Simulation summary

At the r²SCAN level, ThLaB4C2 [R-3m] shows a shear elastic modulus of 118 GPa and a Young's modulus (Y) of 284 GPa.
At the r2SCAN with HSE06 band edges level, N_O in Li3BO3 [P21/c] (4e site (0.14, 0.17, 0.72)) shows an unpaired electron count at charge 0 of 1 and an unpaired electron count at charge -1 of 0.00.
According to WC, PdNiSc2 [P4/mmm] has a mean carrier speed at the Fermi energy of 5.617 10⁵ m/s.
At the r²SCAN level, La3O4 [R-3m] (remark: the magnetic order is undecided) shows a magnetic moment of 0.14 μB per atom.
At the HSE level, the H_i-V_C complex in cubic diamond (C) (remark: v_C–H_i(-3) may not be converged; shallow levels aren't counted) shows a most negative thermodynamically stable charge state of -3 e.
At the r²SCAN level, AlCaFrF6 [Imma] shows a Vzz(Fr) of -6.55 ×10²¹ V/m², an electric field gradient asymmetry η at the francium nucleus of 0.23, a Vzz(Ca) of -2.22 ×10²¹ V/m², an electric field gradient asymmetry η at the calcium nucleus of 0.99, an absolute value of the nuclear quadrupole coupling constant of calcium of 2.19 MHz and a highest NQR transition frequency for Ca of 0.419 MHz.
As measured, Bi6GeTe10 (R-3m) has a density of 7.769 g/cm³ (trigonal, calculated from lattice parameters) and a formation enthalpy of -312.8 kJ/mol (powder, 298 K, EMF of concentration cells). At the r2SCAN+rVV10 level, Bi6GeTe10 [R-3m] shows an E_hull of 7 meV atom⁻¹, a cohesive energy per atom of 2.85 eV per atom, a ρ_calc of 7.49 g/cm3 and a formation enthalpy with spin-orbit coupling of -0.170 eV per atom.
According to r2SCAN with HSE06 band edges, N_O in TaHoO4 [C2/c] (8f site at (0.24, 0.47, 0.21), most favorable growth conditions for the defect) has a formation energy E_f of the defect with charge +3 for a Fermi level at the top of the valence band of -2.04 eV, a formation energy E_f of the defect with charge +2 for a Fermi level at the top of the valence band of -1.09 eV, a formation energy E_f of the defect with charge 0 for a Fermi level at the top of the valence band of 2.40 eV and a formation energy E_f of the defect with charge -1 for a Fermi level at the top of the valence band of 4.28 eV.